The measured first ionization energy of V is 6.75 eV.

What is the first ionization energy of Sr? It is 5.69 eV.